{"formula": "Ba6NNa16 (Im-3m, 46 atoms per cell, 293 K)", "source": "experimental", "volume of the unit cell": "1966 Å³, or 42.73 Å³ per atom"}
{"formula": "K8Si46 (clathrate I, Pm-3n, Z = 1)", "source": "experimental", "volume of the unit cell": "1085 Å³, or 20.09 Å³ per atom"}
{"formula": "CeBr3 (D0_19, P63/m, Z = 2)", "source": "experimental", "volume of the unit cell": "241.9 Å³, or 30.24 Å³ per atom"}
{"formula": "CuScO2 (delafossite, 2H, P63/mmc, 8 atoms per cell)", "source": "experimental", "volume of the unit cell": "102.7 Å³, or 12.83 Å³ per atom"}
{"formula": "MgCuAs (Pnma, 24 atoms per cell, diffraction)", "source": "experimental", "volume of the unit cell": "393.6 Å³, or 16.40 Å³ per atom"}
{"formula": "NaH (fcc, Fm-3m, Z = 4)", "source": "experimental", "volume of the unit cell": "116.1 Å³, or 14.52 Å³ per atom"}
{"formula": "HIO3 (P212121, 20 atoms per cell, diffraction)", "source": "experimental", "volume of the unit cell": "245.7 Å³, or 12.29 Å³ per atom"}
{"formula": "Tl2Ba2Ca3Cu4O12 (2234, tetragonal I4/mmm, I4/mmm, Z = 2, oxygen content 12+delta)", "source": "experimental", "volume of the unit cell": "638.8 Å³, or 13.89 Å³ per atom"}
{"formula": "Na4Al3Si3ClO12 (P-43n, 46 atoms per cell, 316 K, diffraction)", "source": "experimental", "volume of the unit cell": "701.9 Å³, or 15.26 Å³ per atom"}
{"formula": "CuH8C6N2Cl2 (C2/m, 76 atoms per cell, 93 K, diffraction)", "source": "experimental", "volume of the unit cell": "814.6 Å³, or 10.72 Å³ per atom"}
{"formula": "RbAgF3 (I4/mcm, Z = 4, diffraction)", "source": "experimental", "volume of the unit cell": "338.7 Å³, or 16.94 Å³ per atom"}
{"formula": "Co2P (Pnma, Z = 4, diffraction)", "source": "experimental", "volume of the unit cell": "132.5 Å³, or 11.04 Å³ per atom"}